Calculated properties

In the lab, TiB2 (P6/mmm) at ambient pressure shows a bulk modulus of 237 GPa. DFT (PBEsol) gives AlB2-type TiB2 (P = 7.5 GPa) a bulk modulus of 294 GPa.
PBEsol gives Ru: the Ru(0001) surface with 3 N and 2 H added, structure c95a83 an energy from the start of -1.15 eV.
DFT (PBEsol) gives NaVWO6 [No. 143] a density of 5.18 g/cm³.
Measurements on unstrained ZnO (P63mc) find a band gap of 3.2 eV (300 K). GW (G0W0 from PBE) gives zincite (ZnO) (+1% [0001] uniaxial strain) a computed smallest direct gap of 1.801 eV.
DFT (r2SCAN) gives Nb2CBi2 [No. 164] a bulk modulus of 38 GPa.
DFT (PBEsol) predicts that L12 PdCu3 [Pm-3m] (+0.8% biaxial strain in the (001) plane) has a phonon-limited resistivity at 300 K of 2.7 μΩ cm.
In the lab, KBF4 (Pnma) shows a volume of 13.90 Å³/atom (diffraction). r2SCAN+rVV10 predicts that KBF4 [No. 216] has a volume of 14.9 Å³/atom.
DFT (r2SCAN) predicts that CsTaS3 [No. 194] has a density of 4.82 g/cm³, an energy above competing phases of 48 meV/atom, a cohesive energy of 4.83 eV/atom and a states at Fermi level of 0.26 per eV per atom.
DFT (r2SCAN) gives MnFeCoPt [No. 216] a formation energy of -0.33 eV/atom.
DFT (r2SCAN) predicts that ZnV2O6 [No. 2] has a mean linear thermal expansion at 300 K in the full quasi-harmonic approximation by r2SCAN of 13.4 10⁻⁶/K, a share of the positive part of the expansion at 300 K that modes with a negative Grüneisen parameter cancel, by r2SCAN of 0.0 % and a mismatch between 17 × 10⁻⁶/K and the mean linear thermal expansion at 300 K by r2SCAN of 5.0 10⁻⁶/K.
EAM (force field) gives CoPtNi [No. 156] a bulk modulus of 187 GPa.
DFT (r2SCAN) predicts that NbNi6Sb [P-6m2] has a volume of 12.2 Å³/atom.